First-principles data

formula; symmetry; case; method; remark; cell volume per atom [Å³ per atom]; experiment
B2NP; P3m1; -; GGA-PBEsol; -; 8.7; -
LaIn₃; Pm3̄m; +4.5% uniaxial strain along [110]; GGA-PBEsol; -; 26.6; -
Li₂AuIn; F4̄3m; -; GGA-PBE; -; 17.5; volume = 16.90 Å³/atom (diffraction)
cuprostibite (dicopper antimonide); -; -; r²SCAN; -; 16.1; volume = 16.28 Å³/atom (diffraction)
CsMn₂P₂; I4/mmm; -; r²SCAN; -; 24.5; volume = 23.87 Å³/atom (diffraction)
2H-carborundum; -; +0.8% biaxial strain in the (11-20) plane; MEAM (force field); -; 10.5; unstrained SiC (P63mc): volume = 10.34 Å³/atom (diffraction)
Ac₂NiMnO₆; Fm3̄m; -; r2SCAN+U; -; 12.1; -
TiSiO4; I-4m2; -; r²SCAN; doubtful: the cell's symmetry or starting geometry may have kept it from a lower structure; 20.5; -
Rb₂KCrO₄; P1̄; -; r2SCAN+U; -; 19.0; -
Li₃Mn₂GeAs; P4mm; -; r²SCAN; -; 16.1; -
HfRuGe; P6̄2m; -; r²SCAN; -; 16.2; -
NaCu₃O₂; Ibam; -; r²SCAN; -; 12.7; -
magnesium germanium diarsenide (MgGeAs₂); P3m1; -; GGA-PBEsol; -; 25.2; -
AlBNAs; R3m; +0.8% biaxial strain in the (10-10) plane; PBEsol+D3; -; 12.4; -
Sr₂SiSe₄; P2₁/m; -; HSEsol; -; 27.1; -
LaMgSnH; P4/nmm; -; r²SCAN; -; 21.4; -
perovskite-type EuRh₃B; -; -; r²SCAN; -; 15.0; volume = 14.69 Å³/atom (diffraction)
NiSn2; P-3m1; -; GGA-PBE; -; 21.7; -
CaCd2; Fd-3m; -; r²SCAN; -; 25.1; -
LaThPbSb; Pmm2; -; GGA-PBEsol; -; 33.0; -
Te₄Se₅; P1; +1.5% biaxial strain in the (100) plane; GGA-PBEsol; -; 28.0; -
TaTi₂C₃; P3̄m1; -; GGA-PBEsol; -; 10.3; -
CsSbO2; C2/c; -; GGA-PBE; -; 25.6; -
Ti₄In₂CN; P3̄m1; -; r²SCAN; -; 14.7; -
CaLuON; P4/mmm; -; HSE06; -; 13.6; -
GaAlP2; R3m; -; PET-OMAD-S+D3(BJ) (machine-learned potential); -; 19.8; -
Rb₃IrO₂; P4₂/mnm; -; r²SCAN; -; 25.5; -
copper dichloride (CuCl₂); Pnnm; -; r2SCAN+rVV10; -; 21.2; CuCl2 (C2/m): volume = 21.92 Å³/atom (diffraction)
LiNdSe2; P-3m1; -; r2SCAN+rVV10; -; 25.0; -
alpha-elemental tin; -; -; PET-OMAD-S (machine-learned potential); -; 34.8; volume = 34.19 Å³/atom (diffraction)
cristobalite-type BPO4; I-4; -; GGA-PBE; -; 11.0; volume = 10.38 Å³/atom (diffraction)
La₂SnSb₄; P4̄m2; -; r2SCAN+rVV10; -; 31.6; -